We ran r2SCAN with hybrid band edges on a-Nd0.6Ti0.4O1.7/GaN (remark: a learned potential made the glass; 4f levels left out) and found that its valence band offset (VBO, barrier for holes) is 0.632 eV. When a Mn substitutional on Si in SiSe2 (silicon diselenide) in I4/mcm, tetragonal is calculated with HSE06 hybrid DFT, the (-/0) defect level above the top of the valence band is 0.79 eV, the (-/0) defect level below the bottom of the conduction band is 1.71 eV, the (2-/-) defect level above the top of the valence band is 2.19 eV and the (2-/-) defect level below the bottom of the conduction band is 0.31 eV. When IrRh2Ga3 in P4/mmm, tetragonal is calculated with r2SCAN+SOC, the DOS within ~0.4 eV of EF is 0.397 states/eV per atom. When SmCuS2 in P21/c is calculated with r2SCAN meta-GGA, the average volume per atom is 19.3 Å3/atom. In experiments on it, the volume is 19.29 Å³/atom (diffraction). We ran HSE06 hybrid DFT on La4PBr5 in C2/m, monoclinic and found that its theoretical energy gap is 0.00 eV. When an Al substitutional on Sn in chalcopyrite MgSnSb2 is calculated with a hydrogen-like model (on r2SCAN+rVV10's band mass) (remark: a hydrogen-like estimate), the distance of the deepest charge transition level from the closer band edge is 0.02 eV and the aluminum acceptor depth relative to the valence band edge is 0.02 eV. We ran r2SCAN+U on langasite Ba3Co3(TeO6)(PO4)2 and found that its F_vib(50 K) is 72 meV atom⁻¹, its F_vib(100 K) is 69 meV atom⁻¹, its F_vib(200 K) is 58 meV atom⁻¹, its F_vib(298 K) is 39 meV atom⁻¹, its F_vib(600 K) is -54 meV atom⁻¹ and its F_vib(1000 K) is -232 meV atom⁻¹. When Ni6CuZn5 in Immm, orthorhombic is calculated with r2SCAN meta-GGA, the volume-normalized absorption cross section of a small nanosphere in water (400–700 nm) is 24 μm²/μm³ and the volume-normalized absorption cross section of a small nanosphere in water (700–1350 nm) is 5.0 μm²/μm³. We ran r2SCAN+rVV10 on HgIn2Ga2As4S in R3m, rhombohedral and found that its theoretical density is 5.90 g cm⁻³, its energy relative to competing phases is 52 meV atom⁻¹ and its cohesive energy is 3.09 eV/atom. When PbTi2O5 in Pmmn, orthorhombic (under an applied pressure of 4.5 GPa) is calculated with DFT (PBEsol), the lowest optical phonon frequency at Γ (imaginary shown as negative) is 31.34 cm^-1, the direction-averaged optical dielectric constant is 6.623 and the orientationally averaged refractive index in the long-wavelength limit is 2.574. When BaAg3As2 in C2/m is calculated with r2SCAN meta-GGA, the CIE L* is 71, the CIELAB a* (+ red, − green) is -1, the CIELAB yellow-blue coordinate b* is -2 and the metric chroma C*ab is 3. When Zr5Ge3 in P63/mcm, hexagonal is calculated with r2SCAN meta-GGA, the electrical resistivity at 300 K is 44.0 uOhm cm. As measured, Zr5Ge3 (P63/mcm) has a resistivity of 166 μΩ cm. We ran r2SCAN+rVV10 on CuAl (11-2) (C2/m) on a TiO2 (110) (P42/mnm) substrate (remark: this method failed a lab check: work of separation) and found that its work of separation per unit area is 1.26 J m-2. We ran HSE06 hybrid DFT on a defect pair of a C substitutional on O and a N substitutional on O in m-hafnia (remark: a level of C_O–N_O may be missing) and found that its Eb (positive means attraction) for C_O (q = +4) + N_O (q = -1) ⇌ (C_O-N_O) (q = +3) is 3.02 eV, its Eb (positive means attraction) for C_O (q = +3) + N_O (q = -1) ⇌ (C_O-N_O) (q = +2) is 2.77 eV, its Eb (positive means attraction) for C_O (q = +2) + N_O (q = -1) ⇌ (C_O-N_O) (q = +1) is 2.52 eV and its Eb (positive means attraction) for C_O (q = -2) + N_O (q = -1) ⇌ (C_O-N_O) (q = -3) is -0.54 eV. When Ge7Si25 in P1 is calculated with r2SCAN + SOC (remark: The undoped crystal's own electrons and holes change the coefficient by 10 μV/K or more up to 10¹⁸ per cm³ at 600 K and up to 10¹⁹ at 900 K, and the second set's often at heavier doping and lower temperature too. Those values hang on the gap, and on giving electrons and holes the same relaxation time. r2SCAN usually makes a gap too narrow. HSE06 gives these bands a gap of 1.03 eV), the S_undoped(600 K) with DOS scattering is 217 μV/K and the S_undoped(900 K) with DOS scattering is 122 μV/K. We ran SevenNet-0 (machine-learned potential) on BaGeP2 in I-42d, tetragonal and found that its average volume per atom is 26.2 Å3/atom. We ran G0W0@r2SCAN on SrPtZn in Pnma, orthorhombic and found that its inelastic lifetime τ of 2 eV electrons in the G0W0 approximation is 4.9 fs, its hot-electron inelastic mean free path at 2 eV calculated with G0W0 is 2.6 nm, its hot-electron inelastic mean free path at 5 eV calculated with G0W0 is 0.7 nm, its inelastic lifetime τ of 2 eV holes in the G0W0 approximation is 12.7 fs and its inelastic mean free path (IMFP) of 2 eV holes from G₀W₀ is 3.1 nm. We ran rVV10 on CrPd12 in Im-3, cubic (remark: not the ground state) and found that its theoretical energy gap is 0.00 eV. We ran r2SCAN+rVV10 with HSE06 band edges on a H interstitial defect in Rb2SrThS4 in P2/m, monoclinic (under the most favorable growth conditions for the defect) and found that its E_form (EF at midgap) is 1.18 eV. We ran r2SCAN+rVV10 on PdVSe4 in C2/m, monoclinic and found that its N(EF) is 0.36 per eV per atom. We ran r2SCAN+U on MgNi3O4 in I4/mmm and found that its theoretical density is 5.99 g cm⁻³ and its energy relative to competing phases is -2 meV atom⁻¹. When glassy Ge0.47Se0.3Te0.23 is calculated with r2SCAN+rVV10 (remark: a learned potential made the glass; its conductivities tend to be high), the Cahill–Pohl κ_min at 300 K is 0.34 W/(m K), the high-temperature minimum thermal conductivity (Cahill model) is 0.34 W/(m K), the longitudinal sound velocity vl is 2.71 km s⁻¹ and the S-wave velocity is 1.52 km s⁻¹. When CrFe3As3 in P63/mmc, hexagonal is calculated with r2SCAN+rVV10, the maximum on-site magnetic moment is 3.20 Bohr magnetons, the saturation magnetization is 1.18 T, the absolute DOS spin polarization at EF is 3 % and the magnetic energy difference ΔE = E_other − EFM (lowest-energy other order) is 14 meV per magnetic atom. We ran r2SCAN+rVV10 on ordered Ba0.5Sr1.5Ni in C2/m, monoclinic and found that its N(EF) is 0.73 per eV per atom.